| crystal | space group | system | theory | remark | volume [Å^3/atom] | measured |
|---|---|---|---|---|---|---|
| manganese metastannate | C2/c | - | r2SCAN+U | - | 13.2 | MnSnO3 (R-3): volume 12.02 Å³/atom (diffraction) |
| Pb0.25Ge0.75Se | Pnma | random mixed crystal | r2SCAN+rVV10 | - | 25.2 | - |
| Mn3V3Si2 | R32 | - | r²SCAN | - | 12.0 | - |
| ZnY5S4 | I4/m | - | r²SCAN | - | 21.9 | - |
| NpEuP2 | R-3m | - | r²SCAN | - | 24.7 | - |
| SnTi2O6 | P-31m | - | r2SCAN+U | - | 10.8 | - |
| PtSmSi | I4_1md | - | r²SCAN | - | 20.8 | - |
| In3AsS3 | P2_1/m | - | HISS+SOC | - | 22.8 | - |
| ordered NbSn0.5Si0.5As | P-4m2 | 1:1 superlattice | PBEsol | - | 17.6 | - |
| Mg2Si2P3As | C2 | - | MS1 | - | 21.6 | - |
| Zr3ON | R-3 | - | HISS | - | 14.2 | - |
| V4WS8 | P63/mmc | - | r²SCAN | - | 16.5 | - |
| InFe2S2 | I4/mmm | - | SCAN+rVV10 | - | 16.9 | - |
| Zr2Se | P6_3/mmc | - | GFN1-xTB (tight binding) | doubtful: it relaxed to a cell whose proportions differ from the given one's by over 8% | 26.8 | Zr2Se (Pnnm): volume 19.91 Å³/atom (diffraction) |
| platinum digermanide | Pnnm | - | r²SCAN | - | 17.7 | volume 17.39 Å³/atom (diffraction) |
| Pt5NiK3 | P-3m1 | - | r²SCAN | - | 19.0 | - |
| PtWZr6 | I4/mmm | - | PBEsol | - | 20.0 | - |
| Ga9Ru5Ca2 | I4/mmm | - | r²SCAN | - | 15.8 | - |
| SnZnMg14 | P-6m2 | - | r²SCAN | - | 21.9 | - |
| MgFe3Ru3P4 | P-6m2 | - | r²SCAN | - | 13.0 | - |
| half-Heusler RhTiSb | - | - | r²SCAN | - | 19.0 | - |
| ordered PbZnS1.5Te0.5 | Amm2 | - | r²SCAN | - | 27.8 | - |
| MoSnMnO6 | P4_2nm | - | r2SCAN+U | - | 11.2 | - |
| Li2CsAsBr6 | R-3 | - | PET-MAD-S 1.6 (machine-learned potential) | - | 34.3 | - |